With PBE+D3, we obtain for rutile-type cobalt fluoride (remark: D3 may have made this false) an enthalpy of formation of -1.70 eV/atom. Experimentally, it has a formation enthalpy of -692 kJ/mol (298 K).
With DFT (PBEsol), we obtain for orthorhombic Y2SiGe [Amm2] an enthalpy of formation of -0.95 eV/atom.
Calculations on tetragonal Cu4GeO4 [I-4m2] with r2SCAN+U yield an enthalpy of formation of -0.92 eV/atom.
Calculations on tetragonal TaNbZnNi [P4mm] with DFT (PBEsol) yield an enthalpy of formation of -0.12 eV/atom.
Calculations on rhombohedral Hf2AlN [R-3m] with DFT (PBEsol) yield an enthalpy of formation of -1.15 eV/atom.
With r2SCAN meta-GGA, we obtain for tetragonal USb2 (uranium diantimonide) [P4/nmm] an enthalpy of formation of -0.51 eV/atom. In the lab, USb2 (P4/nmm) shows a formation enthalpy of -0.6 eV/atom (Cu2Sb type, 298 K).
With r2SCAN meta-GGA, we obtain for CaNbNi10 [Pmmm] an enthalpy of formation of -0.04 eV/atom.
Calculations on orthorhombic Ta6Mo5Si [Immm] with r2SCAN meta-GGA yield an enthalpy of formation of -0.23 eV/atom.
Calculations on MoAlB MAB phase with r2SCAN meta-GGA yield an enthalpy of formation of -0.49 eV/atom. In the lab, MoAlB (Cmcm) shows a formation enthalpy of -132 kJ/mol (layered orthorhombic MoAlB, ceramic, 298 K, thermal analysis and calorimetry with literature data for MoB and Al).
Calculations on tetragonal Mn2Rh5GeB2 [P4/mbm] with r2SCAN meta-GGA yield an enthalpy of formation of -0.58 eV/atom.
With DFT-LDA, we obtain for Ge5Si7 [P3m1] an enthalpy of formation of 0.02 eV/atom.
Calculations on rhombohedral Mg2ScVO6 [R3] with r2SCAN meta-GGA yield an enthalpy of formation of -3.06 eV/atom.
With LAK, we obtain for rhombohedral CdZn4SeTe4 [R3m] (remark: doubtful: it includes the strain energy of another functional's geometry) an enthalpy of formation of -0.62 eV/atom.
Calculations on beta-niobium subcarbide with AM05 (remark: doubtful: it includes the strain energy of another functional's geometry) yield an enthalpy of formation of -0.57 eV/atom. Experimentally, Nb2C (phase not stated) has a formation enthalpy of -45.4 kcal/mol (298 K).
With r2SCAN meta-GGA, we obtain for orthorhombic Ti4GaB7 [Cmcm] an enthalpy of formation of -0.97 eV/atom.
With r2SCAN meta-GGA, we obtain for orthorhombic IrPtAl2 [Cmmm] an enthalpy of formation of -1.00 eV/atom.
With r2SCAN+U, we obtain for triclinic Li8Mn4O11 [P1] an enthalpy of formation of -2.16 eV/atom.
Calculations on monoclinic Na3YU2Se6 [C2/m] with r2SCAN+rVV10 yield an enthalpy of formation of -1.70 eV/atom.
With r2SCAN meta-GGA, we obtain for hexagonal CuSnNb3S6 [P6_3] an enthalpy of formation of -0.99 eV/atom.
Calculations on L21 Ru2MnGe with r2SCAN meta-GGA yield an enthalpy of formation of -0.35 eV/atom.
With r2SCAN meta-GGA, we obtain for monoclinic Ta8WRe3Au12 [Pm] an enthalpy of formation of -0.15 eV/atom.
Calculations on rhombohedral Ac6PuO12 [R-3] with r2SCAN meta-GGA yield an enthalpy of formation of -3.52 eV/atom.
Calculations on trigonal Fr2LiGaF6 [P-3m1] with r2SCAN meta-GGA yield an enthalpy of formation of -3.05 eV/atom.